Computed values

r²SCAN with HSE06 band edges predicts that a substitutional Cl impurity at the O site in ilmenite-type magnesium metasilicate (remark: further charges may be stable) has a number of unpaired electrons in the +1 charge state of 0.00 and a number of unpaired electrons in the 0 charge state of 1.
r²SCAN+rVV10 predicts that triclinic C12H7O3F(100) [P-1, No. 2] has a surface energy γ of 0.14 J/m².
DFT-r2SCAN predicts that orthorhombic perovskite barium zirconium sulfide (structure relaxed with r2SCAN+D4) has an electronic part of the relative permittivity (εel) of 8.25.
r²SCAN+rVV10 gives Pt(111)/1L MoSe2 an unrelaxed work of separation W_sep of 1.052 J/m², an interfacial separation d_int of 2.55 Å, a work function Φ of the contact of 5.858 eV and a change in vacuum level upon adsorption of the 2D material of -1.039 eV.
DFT-HSE06 gives cubic AuBiTe(001) [P2_13, No. 198] (thickness t = 10.3 Å) a VBM depth below vacuum of 4.62 eV.
DFT-r2SCAN predicts that the (130) surface of Cr3C2 [Cmcm] (ending in Cr over C) has a local magnetic moment of the topmost Cr atoms of 2.17 μ_B.
DFT-r2SCAN gives Ba2Zn3Ga5 [Ibam] a Ga 4p orbital occupancy per atom of 2.7 and an occupied Ga 4p band centre relative to EF of -2.55 eV.
B3LYP, Reuss's bound, as under hydrostatic pressure gives Mg48Si34O85(OH)62 [Pm] a bulk modulus K of 47 GPa.
DFT-HSE06 predicts that Na2SrSnBr6 [R3] (on the lattice of Na2CaSnBr6) has a computed minimum direct energy gap of 4.228 eV.
DFT-r2SCAN predicts that rhombohedral Ba2Ti7O16 [R-3, No. 148] has an energy above hull (E_hull) of 146 meV per atom, an E_coh of 6.53 eV per atom and a volumetric mass density of 5.16 g cm⁻³.
DFT-r2SCAN gives Y4GaSnN [Cmcm] an Y 4d orbital occupancy per atom of 1.8, an occupied Y 4d band centre relative to EF of -2.42 eV, a Ga 4s orbital occupancy per atom of 1.2, an occupied Ga 4s band centre relative to EF of -6.14 eV, a Ga 4p orbital occupancy per atom of 2.7 and an occupied Ga 4p band centre relative to EF of -1.39 eV.
SevenNet-0 (machine-learned potential) gives cubic RbKZnTe [F-43m, No. 216] a cell volume per atom of 38.0 A^3/atom.
r²SCAN with HSE06 band edges predicts that a substitutional Cl impurity at the S site in triclinic scandium(III) sulfide [P-1, No. 2] (2i site at (0.35, 0.22, 0.38), under the growth conditions most favorable for the defect) has an energy of formation for net charge +1 with the electron chemical potential at the VBM of -1.38 eV and an energy of formation for net charge 0 with the electron chemical potential at the VBM of 0.81 eV.
r²SCAN+rVV10 predicts that orthorhombic La3AsTe6 [Cmc2_1, No. 36] has an As-site Vzz of 3.65 ×10²¹ V/m², an EFG asymmetry parameter η at the As site of 0.66, a magnitude of the As quadrupole coupling constant of 27.4 MHz and a highest pure quadrupole resonance frequency of arsenic of 14.7 MHz.
r²SCAN with HSE06 band edges predicts that a substitutional C impurity at the O site in B1 magnesium oxide (at the allowed chemical potentials that minimize its formation energy) has a defect formation energy at mid-gap of 4.03 eV.
r²SCAN+U+rVV10 predicts that triclinic K2MnGeCl6 [P-1, No. 2] has a Mn–Cl nearest-neighbor distance of 2.51 Å, a Ge–Cl nearest-neighbor distance of 2.63 Å and a K–Cl nearest-neighbor distance of 3.13 Å.
DFT-r2SCAN predicts that cubic BaOsO3 has an elastic shear modulus of 100 GPa and a Young's modulus of 256 GPa.
DFT-r2SCAN gives tetragonal Mn2CoAl3 [P4/mmm, No. 123] a heat of formation of -0.38 eV per atom.
r²SCAN + spin-orbit coupling predicts that conduction-band electrons in zircon-type thorium germanate has a (PF/τ)_max (300 K) of 3.1 ×10¹⁰ W/(m K² s), a (PF/τ)_max (600 K) of 8.4 ×10¹⁰ W/(m K² s) and a (PF/τ)_max (900 K) of 15 ×10¹⁰ W/(m K² s).
DD-r²SCANH gives Mg2AuAlTe4 [I-42m] (on the lattice of Mg2AgAlTe4) a computed minimum direct energy gap of 2.226 eV.
r²SCAN shifted to the HSE06 gap gives InCr5S8 [C2/m] a computed onset energy in excess of the band gap Eg of 0.59 eV, an optical absorption edge at 10 μm⁻¹ (direct transitions only) of 2.52 eV, an α_dir(589 nm) of 0.00 per μm and an ideal solar cell efficiency for a 0.5 μm thick absorber with direct absorption only of 11.5 %.
r²SCAN+U gives orthorhombic BeCoSi2O6 [Ibam, No. 72] an average Be Bader charge of 1.77 e, an average Co Bader charge of 1.39 e, an average Si Bader charge of 3.35 e and an average O Bader charge of -1.64 e.
r²SCAN+rVV10 gives Cs3In2Cl9 [R-3c] an electron mass m* in the basal (ab) plane of 0.52 m_e and an electron m* (∥ c) of 1.1 m_e.
r²SCAN+rVV10 gives rhombohedral Ba2CuGe [R3m, No. 160] (remark: metallic, and in good metals electrons carry most of the heat) a bulk/shear modulus ratio of 2.26, a vl of 2.35 km s⁻¹, a shear sound velocity of 1.24 km s⁻¹, an average speed of sound of 1.38 km s⁻¹, a TD of 123 K and a minimum lattice contribution to the thermal conductivity of 0.24 W m-1 K-1.
DFT-HSE06 gives orthorhombic La2InSbO7 [Imma, No. 74] a computed electronic band gap of 3.83 eV.
DFT-r2SCAN predicts that CuMn2S4 [Fd-3m] has a real permittivity ε′ at 633 nm of 1.4 and an imaginary part of the dielectric function at 633 nm of 11.
DFT-HSE06 predicts that triclinic Bi6RuO12 [P-1, No. 2] has a hole effective mass along the heaviest direction of 16 m_e, a mh* (DOS) of 4.1 m_e and an effective valence band density of states (300 K) of 2.1e+20 cm^-3.
DFT-r2SCAN predicts that La5PdGa4 [P4/mmm] has an orbital-resolved DOS at EF for La 5d (eV⁻¹ per La atom) of 0.48, an orbital-resolved DOS at EF for La 4f (eV⁻¹ per La atom) of 0.074, an orbital-resolved DOS at EF for Pd 4d (eV⁻¹ per Pd atom) of 0.11, an orbital-resolved DOS at EF for Ga 4s (eV⁻¹ per Ga atom) of 0.035 and an orbital-resolved DOS at EF for Ga 4p (eV⁻¹ per Ga atom) of 0.28.
DFT-r2SCAN gives tetragonal EuMnNH2 [P4/mmm, No. 123] an orbital-resolved DOS at EF for Eu 5d (eV⁻¹ per Eu atom) of 0.12, an orbital-resolved DOS at EF for Eu 4f (eV⁻¹ per Eu atom) of 1.00, an orbital-resolved DOS at EF for Mn 3d (eV⁻¹ per Mn atom) of 0.72, an orbital-resolved DOS at EF for N 2p (eV⁻¹ per N atom) of 0.17 and an orbital-resolved DOS at EF for H 1s (eV⁻¹ per H atom) of 0.044.
DFT-PBEsol predicts that hexagonal Fe2Co2PtNi [P6mm, No. 183] (superlattice with a 1 + 1 repeat) has a heat of formation of 0.02 eV per atom.
rVV10 gives TeSbI [P21/m] a cell volume per atom of 37.9 A^3/atom. Experimentally, TeSbI (C2/m) has a volume of 34.63 Å³/atom (diffraction).
r²SCAN + spin-orbit coupling gives monoclinic Tl4CrSe4 [C2/m, No. 12] a magnetic anisotropy energy (MAE) of 0.26 meV per magnetic atom and a spin-only saturation magnetization μ₀M_s of 0.13 T.